The element H has an electron affinity of 73 kJ/mol. What is the electron affinity of He? It is zero or negative, since the atom doesn't bind an extra electron.